DFT results

With r²SCAN+U+rVV10, we obtain for AcFe2I8 (#8) a nearest neighbours (Fe–I) of 2.50 Å and a nearest neighbours (Ac–I) of 3.19 Å. With DFT (PBEsol), we obtain for Fe3Ni7 (C2/m) a net magnetic moment of 1.25 μB/atom. Experiment gives Fe0.3Ni0.7 (alloy, Fm-3m) a saturation moment per atom of 1.26 μB (magnetisation).